[r2SCAN] Ti2WB2P2 (P63/mmc, hexagonal), nonmagnetic calculation: volume = 12.0 Å³ per atom
[r2SCAN] MgP2O6 (C2, monoclinic): volume = 13.4 Å³ per atom
[r2SCAN] SrIrSb (strontium iridium antimonide) (P213, cubic): volume = 27.4 Å³ per atom
[LDA] HgCdSSe (Pmm2): volume = 25.8 Å³ per atom
[AM05] ordered CdS0.5Se0.5 (P-4m2, tetragonal): volume = 26.6 Å³ per atom
[r2SCAN] A15 V3Sn (Pm-3n): volume = 15.0 Å³ per atom; vs measured: volume = 14.99 Å³/atom (diffraction)
[PET-OMAD-S (machine-learned potential)] SnGe2SeTe2 (P3m1, trigonal): volume = 26.3 Å³ per atom
[HSE06] SrTeO4 (P2/c, monoclinic): volume = 14.6 Å³ per atom; vs measured: SrTeO4 (Pbcn): volume = 15.40 Å³/atom (295 K, diffraction)
[revPBE] rock-salt BaTe: volume = 45.6 Å³ per atom; vs measured: volume = 42.62 Å³/atom (diffraction)
[r2SCAN] ordered ZrSb0.5P0.5 (P63/mmc, hexagonal): volume = 21.3 Å³ per atom
[r2SCAN] TaMo (Pm-3m): volume = 16.7 Å³ per atom
[r2SCAN] CsCaCo4P4 (cesium calcium cobalt phosphide) (P4/mmm, tetragonal): volume = 17.6 Å³ per atom
[r2SCAN] YbZnGe (ytterbium zinc germanide) (P63mc, hexagonal): volume = 19.9 Å³ per atom
[r2SCAN] In(OH)3 (Cc, monoclinic): volume = 8.7 Å³ per atom
[r2SCAN+rVV10] La3Si3F2 (Amm2, orthorhombic): volume = 20.7 Å³ per atom
[PBE] Na4EuSi2S6 (C2/m): volume = 22.8 Å³ per atom